Calculated properties

DFT (PBEsol) run on antifluorite Li2S in Fm-3m finished: softest optical mode frequency at q = 0 (negative if unstable) = 337.9 1/cm, mean linear expansion coefficient α at room temperature = 21.91 ×10⁻⁶ K⁻¹, macroscopic Grüneisen parameter at room temperature = 1.222, heat capacity at room temperature under constant pressure = 63.81 J/(mol K), S(298.15 K) = 58.95 J/(mol K); vs lab value: standard entropy = 63 J/(mol K) (cubic)
DFT (PBEsol) run on ordered YSc0.5In0.5N2 in P4mm finished: softest optical mode frequency at q = 0 (negative if unstable) = 31.17 1/cm, mean linear expansion coefficient α at room temperature = 9.748 ×10⁻⁶ K⁻¹, in-plane (⊥ c) coefficient of linear thermal expansion at room temperature = 12.31 ×10⁻⁶ K⁻¹, linear expansion coefficient α∥c at room temperature = 4.616 ×10⁻⁶ K⁻¹, macroscopic Grüneisen parameter at room temperature = 1.979, heat capacity at room temperature under constant pressure = 83.72 J/(mol K)
DFT (PBEsol) run on rutile IrO2 finished: softest optical mode frequency at q = 0 (negative if unstable) = 172.1 1/cm, mean linear expansion coefficient α at room temperature = 2.706 ×10⁻⁶ K⁻¹, macroscopic Grüneisen parameter at room temperature = 0.867, heat capacity at room temperature under constant pressure = 52.68 J/(mol K), S(298.15 K) = 49.53 J/(mol K); vs lab value: linear thermal expansion coefficient = 1.7 10⁻⁶/K (along c, 300 K), heat capacity = 55.64 J/(mol K), standard entropy = 51 J/(mol K) (tetragonal, 298 K)
DFT (PBEsol) run on fluorite-type SrCl2 in Fm-3m finished: softest optical mode frequency at q = 0 (negative if unstable) = 141.1 1/cm, mean linear expansion coefficient α at room temperature = 23.00 ×10⁻⁶ K⁻¹, macroscopic Grüneisen parameter at room temperature = 1.823, heat capacity at room temperature under constant pressure = 74.73 J/(mol K), S(298.15 K) = 114.21 J/(mol K); vs lab value: linear thermal expansion coefficient = 24.2 10⁻⁶/K (300 K, smoothed values, cast specimen, fused quartz push-rod dilatometry), heat capacity = 79.19 J/(mol K) (298 K), standard entropy = 114.85 J/(mol K) (single crystal, 298.15 K)
DFT (PBE) run on L12 ZrAl3 in Pm-3m finished: softest optical mode frequency at q = 0 (negative if unstable) = 206.0 1/cm, mean linear expansion coefficient α at room temperature = 12.03 ×10⁻⁶ K⁻¹, macroscopic Grüneisen parameter at room temperature = 1.700, heat capacity at room temperature under constant pressure = 92.92 J/(mol K), S(298.15 K) = 103.20 J/(mol K); vs lab value: ZrAl3 (tetragonal, I4/mmm): linear thermal expansion coefficient = 12.1 10⁻⁶/K
PET-OMAD-S (machine-learned potential) run on Ga3AlP4 in P-4m2 finished: softest optical mode frequency at q = 0 (negative if unstable) = 81.59 1/cm, mean linear expansion coefficient α at room temperature = 4.264 ×10⁻⁶ K⁻¹, macroscopic Grüneisen parameter at room temperature = 0.571, heat capacity at room temperature under constant pressure = 173.60 J/(mol K), S(298.15 K) = 205.76 J/(mol K)
PET-OMAD-S (machine-learned potential) run on scheelite-type BaMoO4 in I41/a finished: softest optical mode frequency at q = 0 (negative if unstable) = 74.23 1/cm, mean linear expansion coefficient α at room temperature = 14.07 ×10⁻⁶ K⁻¹, macroscopic Grüneisen parameter at room temperature = 1.271, heat capacity at room temperature under constant pressure = 119.16 J/(mol K), S(298.15 K) = 153.54 J/(mol K); vs lab value: linear thermal expansion coefficient = 8.53 10⁻⁶/K (powder, 298 to 1273 K, high-temperature X-ray diffraction), heat capacity = 118.4 J/(mol K) (298.15 K, low-temperature calorimetry), standard entropy = 35.4 cal/(mol K) (298 K)
PET-OMAD-S (machine-learned potential) run on BaClI in P4/nmm finished: softest optical mode frequency at q = 0 (negative if unstable) = 47.96 1/cm, mean linear expansion coefficient α at room temperature = 29.25 ×10⁻⁶ K⁻¹, in-plane (⊥ c) coefficient of linear thermal expansion at room temperature = 34.06 ×10⁻⁶ K⁻¹, linear expansion coefficient α∥c at room temperature = 19.66 ×10⁻⁶ K⁻¹, macroscopic Grüneisen parameter at room temperature = 1.961, heat capacity at room temperature under constant pressure = 76.98 J/(mol K)
PET-OMAD-S (machine-learned potential) run on Sc3PbC in Pm-3m finished: softest optical mode frequency at q = 0 (negative if unstable) = 125.6 1/cm, mean linear expansion coefficient α at room temperature = 9.323 ×10⁻⁶ K⁻¹, macroscopic Grüneisen parameter at room temperature = 1.380, heat capacity at room temperature under constant pressure = 109.95 J/(mol K), S(298.15 K) = 136.35 J/(mol K)